Static dielectric constant: theory against experiment

Na2W2O7 (Cmce): calculated: PBEsol 9.17; LDA 8.73; PBE 9.49 | experiment: 8.1 (ceramic, microwave frequency)
chalcopyrite CuGaSe2 (I-42d): calculated: HSE06 9.95 | experiment: 11 (chalcopyrite, 300 K, directional average (2 perpendicular + parallel)/3, IR reflectivity)
B1 BaS: calculated: PBEsol 14.51; HSE06 13.4; PBE 15.04 | experiment: 11.3
ZrS2 (P-3m1): calculated: PBE+D3(BJ) 36.67; HSE06+D3 27.9 | experiment: 34.5 (CdI2 type, in the basal plane, 298 K, infrared reflectance)
Li2WO4 (R-3): calculated: r2SCAN 4.96; PBEsol 5.193 | experiment: 5.5 (ceramic, at microwave frequency, sintered at 640 C)
CaFe2O4-type SrY2O4: calculated: r2SCAN 18.7; HSE06 19.3; PBEsol 20.2 | experiment: 15.4 (polycrystal, microwave measurement at 11 GHz)
zinc-blende GaSb (F-43m): calculated: HSE06+D3 14.2; r2SCAN 16.8; HSE06 15.3 | experiment: 15.7 (zincblende, 298 K)
MgAl2O4 spinel (Fd-3m): calculated: PBE 8.507; LDA 8.03; HSE06 8 | experiment: 8.4 (spinel, single crystal, 298 K, at 1 MHz)
GeV4S8 (F-43m): calculated: r2SCAN+U and PBEsol+U 14.3 | experiment: 13.2 (lacunar spinel, far-infrared spectroscopy)
wakefieldite-(Nd) (NdVO4): calculated: r2SCAN 10.6 | experiment: 12 (polycrystal, 96% dense, microwave dielectric measurement)
perovskite SmScO3: calculated: PBEsol 25; PBE0 23.2; LDA 23.5 | experiment: 24 (capacitance at room temperature); 18 (perovskite, single crystal)
CaCoSi2O6 (C2/c): calculated: r2SCAN+U, with HSE06's ε∞ 8.4; r2SCAN+U and HSE06 8.36 | experiment: 8.94 (ceramic, at 1 MHz, 93.6% dense, not porosity corrected); 8.5 (monoclinic C2/c, ceramic, at 8-12 GHz, corrected for porosity)
hexagonal MnTe: calculated: PBEsol+U 23.2 | experiment: 19.3 (hexagonal, single crystal, 300 K, unpolarised light, Kramers-Kronig of IR reflectance)
alpha-SrSiO3 (C2/c): calculated: HSE06 7.5; PBEsol 7.842; r2SCAN 7.181 | experiment: 7 (approximate value)
langasite-type Sr3Ga3TaSi2O14: calculated: r2SCAN 13.5; LDA 15.4; PBE 15.2 | experiment: 11.8 (langasite type, single crystal, along a, 298 K); 13.1 (Ca3Ga2Ge4O14 type, single crystal, in the basal plane)